Task: estimate the optB86b-vdW result for tetragonal TlS (space group I4/mcm).
Answer: density 7.54 g/cm³ and energy above competing phases 28 meV/atom
When TlS (I4/mcm) is measured, the density is 7.61 g/cm³ (tetragonal).

Q: What does r2SCAN meta-GGA give for SrCdO2 (space group P3_121, no. 152)?
A: The calculated band gap is 1.93 eV.

Task: estimate the r2SCAN meta-GGA result for antiperovskite Lu<sub>3</sub>AlC (space group Pm-3m).
Answer: density 8.92 g/cm³, energy above competing phases -109 meV/atom, cohesive energy 5.42 eV/atom and states at Fermi level 0.09 per eV per atom

Q: What does r²SCAN+rVV10 give for Tl(BF<sub>4</sub>)F<sub>2</sub> (space group P2<sub>1</sub>)?
A: The formation energy is -2.54 eV/atom.

Q: What does r²SCAN+rVV10 give for Ba2ZrS6 (space group P42/nmc)?
A: The formation energy is -1.75 eV/atom.

Task: estimate the HSE06 hybrid DFT result for Mg2GeO4 (space group Imma).
Answer: volume 10.3 Å³/atom
Experimentally, Mg2GeO4 (Fd-3m) has a volume of 10.01 Å³/atom (diffraction).

Q: What does PET-OMAD-S (machine-learned potential) give for L12 LaSn3 (space group Pm-3m)?
A: The longitudinal speed of sound in a polycrystal is 3.228 km/s, the transverse speed of sound in a polycrystal is 1.462 km/s and the elastic Debye temperature is 164.4 K.
As measured, it has a Debye temperature of 205 K (calorimetric, experimental value quoted from Bucher et al.).

Task: estimate the r2SCAN meta-GGA result for ZrTiTc (space group I4mm).
Answer: density 7.38 g/cm³, cohesive energy 5.86 eV/atom and states at Fermi level 0.633 per eV per atom